First-principles data

- orthorhombic cerium(III) bromide (CeBr₃) in Cmcm: r2SCAN+rVV10 Ce–Br nearest-neighbor distance 2.94 Å
- fluorite zirconium dioxide: GW (G0W0 from r2SCAN) calculated Eg (direct) 5.59 eV, VBM quasiparticle weight Z 0.77, CBM quasiparticle weight Z 0.81, bandgap calculated with spin–orbit coupling (SOC) 5.26 eV, calculated minimum direct band gap with spin-orbit coupling 5.59 eV; vs experiment: band gap = 5.8 eV (cubic fluorite, indirect); ZrO2 (monoclinic, P21/c): smallest direct gap = 5.3 eV (electron energy loss spectroscopy)
- hexagonal HfCu₂ in P6/mmm, (0001) biaxial strain, ε = +1.5%: DFT-PBEsol lowest Γ-point phonon frequency excluding acoustic modes (imaginary reported as negative) 115.9 cm-1
- monoclinic Zr₅NbC₆(010) surface in C2/m, t_film = 4.9 Å: DFT (r2SCAN) average nearest-neighbor distance ⟨dNN⟩ 2.245 Å, slab thickness d between the centres of the outermost atoms 3.089 Å, minimum nearest-neighbour distance 2.218 Å
- BaAgP0.733Sb0.267 in P63/mmc, random alloy: r2SCAN+rVV10 mean nearest-neighbor Ag–P bond distance 2.60 Å, mean nearest-neighbor Ag–Sb bond distance 2.78 Å
- trigonal Au₂In₂Sb in P3̄m1, under uniaxial strain of -4.5% in the [112̄0] direction, other dimensions fixed: hybrid DFT (HSE06) lowest Γ-point phonon frequency excluding acoustic modes (imaginary reported as negative) 55.30 cm-1
- La2Au5Al5 in Pmmm: DFT (r2SCAN) elastic stiffness constant C11 207 GPa, elastic stiffness constant C12 71.1 GPa, elastic stiffness constant C13 81.5 GPa, elastic stiffness constant C22 175 GPa, elastic stiffness constant C23 71.6 GPa, elastic stiffness constant C33 169 GPa
- ZrPd5Sn in P4/mmm: DFT (r2SCAN) interband ε2 at 3 eV 15, interband ε2 at 5 eV 8.5
- LiTa3O8 in C2/c, F on O's site, site 8f at 0.15 0.05 0.06: r2SCAN with HSE06 band edges (remark: further charges may be stable) free-to-bound emission linewidth at room temperature (hole capture in charge state 0) 0.69 eV
- Sr2Bi in I4/mmm, (103) surface, ending in half a plane of Sr over Sr and Bi: r2SCAN+rVV10 mean in-plane tensile surface stress 0.5 N/m
- tetragonal AcNbO₄ in I4₁/a: DFT (r2SCAN) heat of formation -3.4 eV per atom
- monoclinic Ge₅C₇ in Cm, (001) biaxial strain, ε = -1.2%: DFT (LDA) average volume per atom 10 Å3/atom
- hexagonal lanthana, strontium–strontium defect pair (SrLa–SrLa): PBE0 (remark: the host may rearrange around Sr_La–Sr_La(0)) E(0/2-) - E_VBM 1.60 eV
- tetragonal MnFe₃Al₄ in I4/mmm, double counting: fixed, bands: pbesol, kelvin: 600: PBEsol+DMFT at 600 K with a fixed double counting percentage of magnetic-ion-derived states at the poorer edge of the DMFT gap Eg, reported as 0 if Eg is zero or set by a wide band 0.00 %
- BaSr2S3 in P-3m1: r2SCAN + spin-orbit coupling SO split-off energy 0.11 eV, spin splitting ΔEVB 0.00 meV, linear spin-splitting coefficient for holes 0.00 eV Å, spin splitting ΔCB 0.00 meV, linear spin-splitting coefficient of the conduction band 0.00 eV Å
- AlYGaSn in Pmmm: MACE-MPA-0 (machine-learned potential) (remark: without LO-TO splitting) highest optical phonon frequency at Γ 214 cm-1
- cubic Pt₆AuBi in Fm3̄m: hybrid DFT (HSE06) lowest Γ-point phonon frequency excluding acoustic modes (imaginary reported as negative) 54.63 cm-1
- monoclinic Y₆NiPd₂ in P2₁/c: DFT (r2SCAN) average volume per atom 26 Å3/atom
- tetragonal Y₂Cu₂Bi in P4/mbm: DFT (r2SCAN) elastic stiffness constant C11 130 GPa, elastic stiffness constant C12 51.3 GPa, elastic stiffness constant C13 48.9 GPa, elastic stiffness constant C33 123 GPa, elastic stiffness constant C44 40.6 GPa, elastic stiffness constant C66 37.5 GPa
- orthorhombic Sc₅HfIn₆ in Immm: DFT (r2SCAN) magnitude of the Sc spin magnetic moment with spin-orbit coupling 0.42 μB, magnitude of the Hf spin magnetic moment with spin-orbit coupling 0.53 μB
- trigonal TlCaAsCl₆ in P312: r2SCAN+rVV10 E_above_hull 73 meV/atom, cohesive energy of the solid 3.27 eV per atom, ρ 3.29 g/cm^3, heat of formation with spin-orbit effects included -1.525 eV per atom
- tetragonal Y₅SbTe₄(001) surface in I4/mmm: DFT (r2SCAN) surface formation energy 0.3 J m⁻²
- Ag2CdSiSe2S2 in C2, F on Se's site, in the growth that favours it most: r2SCAN with HSE06 band edges ΔEf(q = +1) with the Fermi energy at the VBM 0.17 eV, ΔEf(q = 0) with the Fermi energy at the VBM 1.61 eV, ΔEf(q = -1) with the Fermi energy at the VBM 2.64 eV
- rhombohedral AgBiSe2 in R-3m, Se vacancy: r2SCAN with HSE06 band edges (remark: further charges may be stable) ZPL position for hole capture by a center of charge +1 0.44 eV, relaxation energy for hole capture in charge state +1 0.29 eV, avg. phonon energy (h⁺ capture at q = +1) 12 meV, Huang–Rhys factor (lower bound) for hole capture in the +1 charge state 23.4, classical activation energy for non-radiative capture of a hole by the defect with charge +1 0.02 eV